Calculated properties

Rb3ScBi2 [Ibam] was studied in DFT-HSE06, where its computed min. direct gap equals 0.91 eV, its computed energy gap including spin-orbit interaction equals 0.73 eV and its computed direct band gap with SOC equals 0.73 eV. Within DFT-HSE06, Cs3Cd2SnF9 [P-3m1] is found to have a computed min. direct gap of 4.58 eV, a computed energy gap including spin-orbit interaction of 3.68 eV and a computed direct band gap with SOC of 4.57 eV. Within r²SCANh, Ba2GaSe4 [P21/c] (on the r2SCAN+rVV10 structure) is found to have a computed min. direct gap of 1.89 eV. Measurements on Ba2GaSe4 (P21/c) find a band gap of 1.63 eV (UV/vis/NIR diffuse reflectance). Li2Ba2UO6 [R-3m] was studied in DFT-HSE06, where its computed min. direct gap equals 4.20 eV, its computed energy gap including spin-orbit interaction equals 3.82 eV and its computed direct band gap with SOC equals 3.82 eV. Within DFT-r2SCAN, monoclinic CaAlF5 (calcium pentafluoroaluminate) [P2_1/c, no. 14] is found to have a computed min. direct gap of 8.22 eV. Within r²SCANh, tetragonal BaLa2ZnTe5 [I4/mcm, no. 140] is found to have a computed min. direct gap of 1.00 eV, a D_calc of 6.16 g/cc and a ΔE vs. competing phases of 47 meV atom⁻¹. Within DFT-HSE06, tetragonal MgMnTe2 [P-4m2, no. 115] is found to have a computed min. direct gap of 3.23 eV and a computed energy gap including spin-orbit interaction of 3.05 eV. Within DFT-HSE06, BeSnAsP [I212121] is found to have a computed min. direct gap of 1.55 eV, a computed energy gap including spin-orbit interaction of 1.33 eV and a computed direct band gap with SOC of 1.50 eV. Within DFT-HSE06, monoclinic K2LiPuBr6 [P2_1/c, no. 14] is found to have a computed min. direct gap of 3.46 eV. K3Hg2PaSe6 [C2/m] was studied in r²SCAN+rVV10, where its computed min. direct gap equals 1.74 eV and its computed energy gap including spin-orbit interaction equals 1.54 eV. triclinic C6H14ClGdN10O7 [P-1, no. 2] was studied in DFT-HSE06, where its computed min. direct gap equals 5.46 eV. monoclinic Cs3Ho2ScTe6 [C2/m, no. 12] was studied in r²SCAN+rVV10 (remark: 4f levels left out), where its computed min. direct gap equals 1.88 eV, its computed energy gap including spin-orbit interaction equals 1.05 eV and its computed direct band gap with SOC equals 1.59 eV. Within r²SCANh, orthorhombic BaZnCl4 [Pnna, no. 52] is found to have a computed min. direct gap of 6.17 eV, a computed energy gap including spin-orbit interaction of 6.15 eV, a D_calc of 3.31 g/cc and a ΔE vs. competing phases of -11 meV atom⁻¹. orthorhombic Li2ZrSe2S [Immm, no. 71] was studied in DFT-r2SCAN, where its computed min. direct gap equals 1.34 eV. double perovskite Ca2InNbO6 was studied in DFT-HSE06, where its computed min. direct gap equals 5.37 eV. Within DFT-HSE06, monoclinic AlH2SI3 [P2_1, no. 4] is found to have a computed min. direct gap of 4.40 eV.